First-principles data

Crystal & Symmetry & System & Functional & Remark & Result & experiment \\
\hline
Ba3Mg2As4 & C2/m & Sr substituting for Ba (6-fold site), 1 in 12 & optB88-vdW & - & calculated energy separation between the highest filled and lowest empty states 0.000 eV & - \\
RbNdO2 & R-3m & holes & r2SCAN + SOC & - & Seebeck coefficient S at T = 600 K and doping concentration 1e+18 cm⁻³ 885 μV K⁻¹; Seebeck coefficient S at T = 600 K and doping concentration 1e+19 cm⁻³ 687 μV K⁻¹; Seebeck coefficient S at T = 600 K and doping concentration 1e+20 cm⁻³ 489 μV K⁻¹; Seebeck coefficient S at T = 600 K and doping concentration 1e+21 cm⁻³ 292 μV K⁻¹ & - \\
RuGa2 & Fddd & self-trapped hole & r²SCAN & no self-trapped carrier was found & trapping energy 0.00 eV & - \\
wurtzite magnesium selenide & - & - & r²SCAN & - & net spin moment 0.00 μB per atom & - \\
(221)-oriented ZnAg2SiTe3S surface & Cm, #8 & - & r²SCAN & - & E_surf 0.28 J m-2 & - \\
ordered Ga0.4Sc0.6N & R3m, #160 & - & r²SCAN & - & average electron effective mass 0.25 m₀ & - \\
Sc(C2H3O3N2)(OH)F & P-1 & - & HSE06, of the electrons alone, at long wavelengths & - & birefringence 0.229; refractive index (RI) 1.412 & - \\
Mn2NbZr & P4/mmm, #123 & - & r²SCAN & - & ρλ figure of merit along the worst transport axis 15.3 ×10⁻¹⁶ Ω m²; spin polarization P of the electric current 9 % & - \\
ordered Ga0.5Al0.5N & I-42d, #122 & temperature: 300, mass of: Al, mass: 65.4 & Boltzmann equation in PET-MAD, on a structure that the potential relaxed and DFT didn't, with Al's mass set to 65.4 & - & MLIP-BTE ⟨κ_l⟩ at 300 K with one element assigned a different mass 166.03 W/(m·K); lattice thermal conductivity along the most conductive direction at 300 K from the Boltzmann transport equation (machine-learned potential, atomic mass of one element changed) 171.60 W/(m·K); phonon thermal conductivity κ_ph in the lowest-κ direction at 300 K, from the Boltzmann equation with an ML potential and a modified mass for one element 154.88 W/(m·K); κ_lat anisotropy (max/min) at 300 K from the phonon BTE using an ML potential, with mass substitution on one element 1.11; average isotopically pure lattice thermal conductivity at 300 K (BTE, machine-learning potential, atomic mass of one element changed) 192.97 W/(m·K); mean frequency-normalised phonon broadening at 300 K from Boltzmann transport using an ML force field with one element's atomic mass artificially changed 0.22 % & - \\
PtAgLi2Cl8 & P-1, #2 & - & r²SCAN & - & number of 4d electrons per silver atom in filled states 9.6; VBM-referenced center of mass of the occupied Ag 4d partial DOS -3.24 eV; number of 5d electrons per platinum atom in filled states 8.0; VBM-referenced center of mass of the occupied Pt 5d partial DOS -4.34 eV; number of 3p electrons per chlorine atom in filled states 5.4; VBM-referenced center of mass of the occupied Cl 3p partial DOS -2.61 eV & - \\
Sc3PdPt2In3 & P-62m & - & r²SCAN & - & reflectivity (450 nm) 47 %; reflectivity (550 nm) 57 %; reflectivity (633 nm) 57 %; reflectivity (650 nm) 57 % & - \\
Gd10C4Cl17 & P-1 & - & r2SCAN+rVV10 & - & energy separation to the next valence band of the same spin 0.26 eV & - \\
Mg2Cs3Cl7 & I4/mmm, #139 & - & r2SCAN+rVV10 & - & average self-force constant of Cs 35 N/m; average self-force constant of Mg 78 N/m; average self-force constant of Cl 53 N/m & - \\
CuZrSiP & P4/nmm, #129 & - & r²SCAN & - & real permittivity ε′ at 633 nm 8.4; imaginary dielectric function ε_2(633 nm) 20 & - \\
rock salt strontium sulfide & Fm-3m, #225 & after r2SCAN+rVV10 structural relaxation & HISS & - & calculated bandgap 3.88 eV & band gap 4.1 eV \\
antifluorite potassium hexabromoiridate(IV) & - & - & r2SCAN+rVV10 & - & V_zz(K) 0.00 ×10²¹ V/m²; V_zz(Ir) 0.00 ×10²¹ V/m²; V_zz(Br) 41.6 ×10²¹ V/m²; quadrupole asymmetry parameter for bromine 0.00; size of the Br NMR quadrupolar coupling C_Q 310 MHz; highest NQR transition frequency for Br 155 MHz & - \\
Pt(111)/HfSe2(0001) interface, lattice match 2 & - & - & r2SCAN+rVV10 & this method failed a lab check: work of separation & work of interfacial separation 0.943 J m-2 & - \\
ZnLaSbO & R-3m, #166 & - & HSE & - & formation energy -1.80 eV/atom & - \\
Ni7PdPtMn3 & Fmmm, #69 & - & GGA-PBEsol & - & net spin moment 1.15 μB per atom & - \\
FeRh5Ga2 & I4/mmm & - & r2SCAN + SOC & - & magnetic anisotropy energy (MAE) 0.54 meV per magnetic atom; κ (magnetic hardness) 2.00; theoretical (BH)_max 49 kJ/m³; spin magnetisation 0.50 T & - \\
PtRhTa & P63/mmc, #194 & - & GGA-PBEsol & - & lowest zone-center optical phonon frequency (negative if imaginary) 60.08 1/cm & - \\
FeRb2Se2O6 & R-3m, #166 & neutral oxygen self-interstitial, 44-site supercell & r²SCAN & - & total spin magnetic moment of the cell 18 μB; maximum local spin moment 3.774 μB & - \\
Zn2NaRb3H8 & P-3m1, #164 & - & r²SCAN & - & valence-band hole effective mass within the ab plane 4.5 m₀; hole effective mass along [001] 0.69 m₀ & - \\
ScTe3 & Cmcm, #63 & - & r²SCAN & - & calculated bandgap 0.00 eV & - \\